DFT results

SCAN+rVV10 gives La2SnSe in R-3m (remark: doubtful: it includes the strain energy of another functional's geometry) a ΔEf of -1.56 eV atom⁻¹.

r2SCAN predicts that Nb2B in I4/mcm has a mean Bader atomic volume of niobium of 14.7 Å^3 and a mean Bader atomic volume of boron of 11.8 Å^3.

HSE06 gives TeSe2 in P2_1/c a calculated bandgap energy of 1.36 eV.

a hybrid's calculation of manganese's light (HSE06 ΔSCF on r²SCAN+U's structure, scaled to measurement) predicts that Ca2SiS4 in Pnma (remark: relaxed in a higher quartet, so perhaps too high) has an emission energy Eem of Mn²⁺ of 1.681 eV.